Simulation summary

Q: What does r2SCAN+rVV10 give for LiAgPo (F-43m)?
A: The conduction-band effective mass is 0.03 m₀.

Task: estimate the GGA-PBEsol result for LaCoNb2O7Br (P4/mmm) (biaxial ε∥ = -0.75%, (001) plane).
Answer: electronic DOS in a window of about ±0.4 eV centered on the Fermi energy 0.360 states/eV per atom, spin polarization near the Fermi level -67.32 %, largest local spin magnetic moment μ_spin 2.402 μ_B, ΔE vs. the undeformed cell 1.089 meV atom⁻¹ and mean biaxial stress (tension positive) -1.524 GPa

Q: What does r²SCAN give for W6O15N (Pm)?
A: The crystallographic density Dx is 7.67 g/cm^3, the signed distance to the hull of all other phases (positive above) is 31 meV atom⁻¹, the atomisation energy per atom is 6.48 eV/atom and the electronic density of states at the Fermi level N(EF) is 0.19 per eV per atom.

Q: What does r²SCAN give for Ga4SeS3Te2 (Cm)?
A: The enthalpy of formation is -0.68 eV/atom.

Task: estimate the mTASK result for monoclinic wolframite-type CuWO4 (remark: not the ground state).
Answer: largest local spin magnetic moment μ_spin 0.725 μ_B
When CuWO4 (P-1) is measured, the ordered moment is 0.67 μB (for Cu).

Q: What does r²SCAN give for Sr3YIrO6 (R-3c)?
A: The dE_g/dP is 14.6 meV/GPa, the theoretical volume deformation potential of the band gap aV is -1.73 eV and the B is 118 GPa.

Q: What does r²SCAN give for NZP-type BaZr4(PO4)6?
A: The Ba 5p electron count per atom (filled states) is 6.0, the centre of gravity of the occupied Ba 5p states with respect to the top of the valence band is -10.44 eV, the Zr 4d electron count per atom (filled states) is 1.7, the centre of gravity of the occupied Zr 4d states with respect to the top of the valence band is -3.74 eV, the P 3p electron count per atom (filled states) is 1.0 and the centre of gravity of the occupied P 3p states with respect to the top of the valence band is -4.86 eV.

Task: estimate the r2SCAN+U shifted to the HSE06 gap result for Ba2Cr2Ti4O13 (C2/m).
Answer: direct absorption onset at α = 1 μm⁻¹ 3.96 eV, theoretical offset of the absorption onset above the band gap 0.32 eV, direct absorption onset at α = 10 μm⁻¹ 4.39 eV, direct optical absorption coefficient α at λ = 589 nm 0.00 per μm and ideal solar cell efficiency η (thickness L = 0.5 μm, direct absorption) 0.2 %